composition & method & unit cell volume [Å³] \\
\hline
K2PdCl4 (tetragonal, P4/mmm, 7 atoms per cell) & experiment & 204.4 \\
C6H2F3 (C2/c, 88 atoms per cell, 110 K, diffraction) & experiment & 942.6 \\
KAlF4 (P4/mbm, Z = 2, diffraction) & experiment & 156.8 \\
TiTe2 (P-3m1, 3 atoms per cell) & experiment & 80.07 \\
TmGa3Ru (Pm-3m, Z = 3, diffraction) & experiment & 256.3 \\
ZnRb(PO3)3 (rhombohedral, R3, hexagonal axes, Z = 3) & experiment & 647.7 \\
NpIr2 (Fd-3m, Z = 8, diffraction) & experiment & 419 \\
Cs2Mo6S6 (Tl2Mo6Se6 type, P63/m, 14 atoms per cell, powder, X-ray diffraction) & experiment & 328.9 \\
V2AsC (P63/mmc, 8 atoms per cell, 293 K, powder XRD) & experiment & 95.48 \\
Sr (α, fcc, Fm-3m, 4 atoms per cell) & experiment & 225.3 \\
BaAl2Si2 (Pnma, 20 atoms per cell, 298 K, diffraction) & experiment & 463.3 \\
Sr5As3O12F (P63/m, Z = 2, 294 K, diffraction) & experiment & 639.1 \\